When monoclinic LaY3Sc4O12 (space group Pm) is calculated with r2SCAN meta-GGA, the strongest Raman line is 446 cm-1, the strongest Raman line percent of area is 10, the strongest Raman line efficiency is 37 ×10⁻⁹ per cm per sr, the total Raman efficiency is 360 ×10⁻⁹ per cm per sr and the mean electronic permittivity is 4.42. When tetragonal GaAlSb2 (space group I-42d) is calculated with r²SCAN+rVV10 and r²SCAN, the strongest Raman line is 315 cm-1, the strongest Raman line percent of area is 34, the strongest Raman line efficiency is 2700 ×10⁻⁹ per cm per sr, the total Raman efficiency is 8000 ×10⁻⁹ per cm per sr and the mean electronic permittivity is 12.19. We ran r2SCAN meta-GGA on rhombohedral Ca3GeN3 (space group R-3) and found that its strongest Raman line is 652 cm-1, its strongest Raman line percent of area is 34, its strongest Raman line efficiency is 6600 ×10⁻⁹ per cm per sr, its total Raman efficiency is 19000 ×10⁻⁹ per cm per sr and its mean electronic permittivity is 5.89. When tetragonal HgBeS2 (space group I-42d) is calculated with r2SCAN meta-GGA, the strongest Raman line is 295 cm-1, the strongest Raman line percent of area is 42, the strongest Raman line efficiency is 2200 ×10⁻⁹ per cm per sr, the total Raman efficiency is 5200 ×10⁻⁹ per cm per sr and the mean electronic permittivity is 6.67. When hexagonal SiP2O7 (space group P6_3/m) is calculated with r2SCAN meta-GGA, the strongest Raman line is 330 cm-1, the strongest Raman line percent of area is 37, the strongest Raman line efficiency is 39 ×10⁻⁹ per cm per sr, the total Raman efficiency is 110 ×10⁻⁹ per cm per sr and the mean electronic permittivity is 2.51. When monoclinic B8O (space group Cm) is calculated with r2SCAN meta-GGA, the strongest Raman line is 1172 cm-1, the strongest Raman line percent of area is 18, the strongest Raman line efficiency is 170 ×10⁻⁹ per cm per sr, the total Raman efficiency is 950 ×10⁻⁹ per cm per sr and the mean electronic permittivity is 6.35. When C8H4O4Sn (space group C2) is calculated with r²SCAN+rVV10 and r²SCAN, the strongest Raman line is 171 cm-1, the strongest Raman line percent of area is 8, the strongest Raman line efficiency is 160 ×10⁻⁹ per cm per sr, the total Raman efficiency is 1900 ×10⁻⁹ per cm per sr and the mean electronic permittivity is 3.36. When tetragonal Zn2SnSiN4 (space group I-4) is calculated with r2SCAN meta-GGA, the strongest Raman line is 600 cm-1, the strongest Raman line percent of area is 73, the strongest Raman line efficiency is 790 ×10⁻⁹ per cm per sr, the total Raman efficiency is 1100 ×10⁻⁹ per cm per sr and the mean electronic permittivity is 5.69. When cubic SnSe2 (space group Fd-3m) is calculated with r²SCAN+rVV10 and r²SCAN, the strongest Raman line is 191 cm-1, the strongest Raman line percent of area is 95, the strongest Raman line efficiency is 9800 ×10⁻⁹ per cm per sr, the total Raman efficiency is 10000 ×10⁻⁹ per cm per sr and the mean electronic permittivity is 8.39. In experiments on SnSe2 (P-3m1), the electronic permittivity is 9.4 (along c). We ran r2SCAN meta-GGA on orthorhombic Zn2TiON2 (space group Cmc2_1) and found that its strongest Raman line is 801 cm-1, its strongest Raman line percent of area is 39, its strongest Raman line efficiency is 590 ×10⁻⁹ per cm per sr, its total Raman efficiency is 1500 ×10⁻⁹ per cm per sr and its mean electronic permittivity is 5.87. When tetragonal CuBS2 (space group I-42d) is calculated with r2SCAN meta-GGA, the strongest Raman line is 351 cm-1, the strongest Raman line percent of area is 30, the strongest Raman line efficiency is 610 ×10⁻⁹ per cm per sr, the total Raman efficiency is 2000 ×10⁻⁹ per cm per sr and the mean electronic permittivity is 7.79. We ran r²SCAN+rVV10 and r²SCAN on monoclinic SrBi2O4 (space group C2/m) and found that its strongest Raman line is 149 cm-1, its strongest Raman line percent of area is 34, its strongest Raman line efficiency is 750 ×10⁻⁹ per cm per sr, its total Raman efficiency is 2200 ×10⁻⁹ per cm per sr and its mean electronic permittivity is 4.65.